Calculated properties

Compound; Symmetry; Case; Theory; Result; experimental value
CrSrHO2; Pmma, No. 51; -; PBE; formation energy -1.80 eV per atom; -
IrVAs; Pnma, No. 62; -; r2SCAN; formation energy -0.47 eV per atom; -
SrZnSbF; P4/nmm; -; HSE06; calculated band gap 0.56 eV; -
B3 AlP; -; (001)-plane biaxial strain: -1.2%; PBEsol; volume 20.2 Å³ per atom; -
K3SbSe4; R3c, No. 161; -; r2SCAN; net magnetic moment 0.00 μB per atom; -
double perovskite TaInBa2O6; -; -; r2SCANh; formation energy -2.99 eV per atom; -
rock salt MnO; -; -; r2SCANh; "band gap by r2SCANh 2.67 eV; excess of the least direct gap over the band gap by r2SCANh 0.62 eV"; band gap = 4.1 eV (powder, O K-edge x-ray emission and absorption)
LuTmO3; R32, No. 155; -; r2SCAN; formation energy -3.87 eV per atom; -